Task: estimate the DFT (r2SCAN) result for GeLi4O6Tc (C2).
Answer: energy above hull 21 meV/atom, cohesive energy 4.85 eV/atom and density 4.59 g/cm³

Task: estimate the DFT (r2SCAN) result for La2O3 (R-3).
Answer: electron mass (in the ab plane) 0.76 m_e and electron mass (along c) 0.56 m_e

Task: estimate the DD-r²SCANH result for AgCl6Cs2Sc (Fm-3m).
Answer: calculated band gap 6.53 eV

Task: estimate the DFT (r2SCAN) result for GaSc4Zn (C2/m).
Answer: states at the Fermi level 0.51 per eV per atom

Task: estimate the DFT (r2SCAN) result for Fe2HfSi2(001) surface (Pbcm).
Answer: surface energy 1.91 J/m2

Task: estimate the hybrid DFT (HSE06) result for N4Na2PV (I-4).
Answer: calculated band gap 3.13 eV

Task: estimate the DFT (r2SCAN) result for B11Ta8 (Imm2).
Answer: shear modulus 229 GPa, Young's modulus 549 GPa, Poisson ratio 0.20, density 13.2 g/cm³, hydrostatic bulk modulus 303 GPa and universal anisotropy index 0.11

Q: What does DFT (PBEsol) give for KRhSe2 (P-3m1)?
A: The electron effective mass is 0.33 m_e.

Q: What does r²SCAN+rVV10 give for LuO4Ta (Pbcn)?
A: The volume is 12.8 Å³/atom.
When LuO4Ta (P2/c) is measured, the volume is 11.92 Å³/atom (diffraction).

Q: What does DFT (r2SCAN) give for O8Sr6Zr (Fm-3m) (T = 600 K)?
A: The frequency below which heat is carried in 100 nm grains (50%) is 70 cm-1 and the frequency below which heat is carried in 100 nm grains (90%) is 212 cm-1.

Task: estimate the DFT (r2SCAN) result for amorphous Ti46Ta34Al20 oxide (remark: a learned potential made the glass).
Answer: static dielectric constant 19.193

Task: estimate the r²SCAN+rVV10 and r²SCAN result for BaS2Sn (Pm).
Answer: strongest infrared line 140 cm-1, strongest infrared line's intensity 850 km/mol, total infrared intensity 1830 km/mol and highest polar longitudinal frequency 338 cm-1

Q: What does DFT (r2SCAN) give for LaO2ScSe2 (Aea2)?
A: The electron effective mass is 0.45 m_e.

Q: What does MS-PBEl give for a neutral hafnium-on-cobalt antisite defect (9-fold site) in AlCoHf (P31m) (27 atoms per supercell)?
A: The density of states within about 0.4 eV of the Fermi level is 0.628 states/eV per atom.

Q: What does DFT (r2SCAN) give for O9V2Zn4 (P-3c1)?
A: The shear modulus is 52.2 GPa, the Young's modulus is 142 GPa, the Poisson ratio is 0.36, the density is 5.58 g/cm³, the hydrostatic bulk modulus is 173 GPa and the universal anisotropy index is 1.9.

Q: What does DFT (r2SCAN) give for ordered In0.25Ga0.75N (Cm)?
A: The rms displacement along one axis (N, 0 K) is 4.9 pm, the rms displacement along one axis (N, 300 K) is 6.5 pm, the rms displacement along one axis (Ga, 0 K) is 3.6 pm, the rms displacement along one axis (Ga, 300 K) is 6.1 pm, the rms displacement along one axis (In, 0 K) is 3.3 pm and the rms displacement along one axis (In, 300 K) is 6.4 pm.

Q: What does DFT (r2SCAN) give for a complex of arsenic replacing silicon and the germanium vacancy in zinc-blende Si0.5Ge0.5 (F-43m) (ordered arrangement of the alloy atoms) (remark: As_Si–v_Ge(0) can rearrange into a lower defect; v_Ge(-1) can rearrange into a lower defect)?
A: The binding energy (positive if they attract) (As_Si(+1) + v_Ge(-1) → As_Si–v_Ge(0)) is 1.32 eV.

Task: estimate the DFT (r2SCAN) result for Ba2Pt4Ge3Bi (P-4m2).
Answer: wavelength (dip in reflectance) 670 nm and reflectance (dip in reflectance) 54 %

Task: estimate the DFT (r2SCAN) result for Ga3Rb (I-4m2).
Answer: static dielectric constant 28.8

Task: estimate the DFT (r2SCAN) result for PdPtSc2 (Fm-3m).
Answer: states at Fermi level with spin-orbit coupling 0.55 per eV per atom

Q: What does r²SCAN+rVV10 give for Ag3Cl8Ir (C222)?
A: The states at the Fermi level is 0.32 per eV per atom.

Q: What does r²SCAN+U give for Ca2MnO6Zr (P2_1/c)?
A: The elastic constant (C44) is 106 GPa, the elastic constant (C55) is 89.7 GPa, the elastic constant (C66) is 117 GPa, the elastic constant (C15) is 0.2 GPa, the elastic constant (C25) is 3.7 GPa and the elastic constant (C35) is -3.0 GPa.

Task: estimate the rVV10 result for SSe2TeW2 (Cm).
Answer: shear modulus (Hill average) 32.38 GPa, Young's modulus (Hill average) 79.59 GPa, highest zone-centre vibration of the computed cell 379.4 cm⁻¹, energy of mixing from W2S3Te and W2Se3Te in the Imm2 structure 7.407 meV/atom and Poisson's ratio (Hill average) 0.229

Task: estimate the HISS result for Ag2CoSc3 (Cmmm) ((001)-plane biaxial strain: +1.2%).
Answer: calculated band gap 0.00 eV

Task: estimate the DFT (r2SCAN) result for La3O6Y (R-3).
Answer: electronic permittivity 3.95, ionic permittivity 12.1, refractive index 1.99, birefringence 0.026, reflectance below the gap 0.109 and electronic polarisability 20.7 Å³ per formula unit

Task: estimate the r²SCAN+rVV10 result for ilmenite-type TiSnO3 (R-3) (at 300 K).
Answer: median free path (heat carriers) 150 nm, median speed (heat carriers) 3.0 km/s and median lifetime (heat carriers) 46 ps

Task: estimate the r²SCAN+U result for Co2EuGa3 (Cmcm).
Answer: mean field temperature 962 K, Curie Weiss temperature 98 K, magnon bandwidth 708 meV and fastest magnon speed 7.2 km/s

Q: What does DFT (r2SCAN) give for boron replacing carbon (next to 4 Ge) in C3Ge6Si5 (Cm) (1 out of 6)?
A: The density of states within about 0.4 eV of the Fermi level is 0.092 states/eV per atom.

Q: What does DFT (r2SCAN) give for inverse perovskite NNd3Sn?
A: The bulk modulus is 85 GPa.

Q: What does hybrid DFT (HSE06) give for rock-salt NaBr (Fm-3m) (+1.12% shear strain between [110] and [001])?
A: The calculated band gap is 5.32 eV.
Experimentally, unstrained NaBr (NaCl structure, Fm-3m) has a band gap of 7.5 eV.

Q: What does DFT (r2SCAN) give for Ti6MoRh5 (Cmmm)?
A: The unscreened plasma energy of free electrons is 4.12 eV, the least unscreened plasma energy over polarisations is 3.73 eV, the lowest plasmon is 10.72 eV, the sunlight absorbed by an opaque piece is 42 %, the daylight through a 10 nm film is 16 % and the width of hyperbolic range is 0.00 eV.

Task: estimate the DFT (r2SCAN) result for PrRhSi (P4/nmm) (remark: doubtful).
Answer: volume 20.6 Å³/atom